DFT results

MoCrBiNaO8 (space group I-4, no. 82) / HSE06 hybrid DFT / calculated band gap 3.00 eV
ordered Mg0.5Zn0.5S (11-20) (space group P3m1, no. 156), film thickness 5.8 Å / GW (G0W0@r2SCAN) / calculated band gap 5.47 eV
C15 Ni2Ca / PBEsol+SOC / calculated band gap 0.00 eV; vs measured: band gap = 0 eV (a metal, no gap)
CdMg2Te3 (space group Cmc2_1, no. 36) / DD-r2SCANH / calculated band gap 3.34 eV
C16H48Ge4Al2P2 (space group P-1, no. 2) / evGW0@r2SCAN / calculated band gap 6.55 eV
L12 GaFe3, +4.5% [001]/[110] shear strain / HSE06 hybrid DFT / calculated band gap 0.00 eV
2H-GaS, +4.5% [11-20]/[1-100] shear strain / LC-ωPBE / calculated band gap 6.93 eV; vs measured: unstrained GaS (P63/mmc): band gap = 2.5 eV
AlAgSrGe2 (space group I-4m2, no. 119) / r2SCAN meta-GGA / calculated band gap 0.00 eV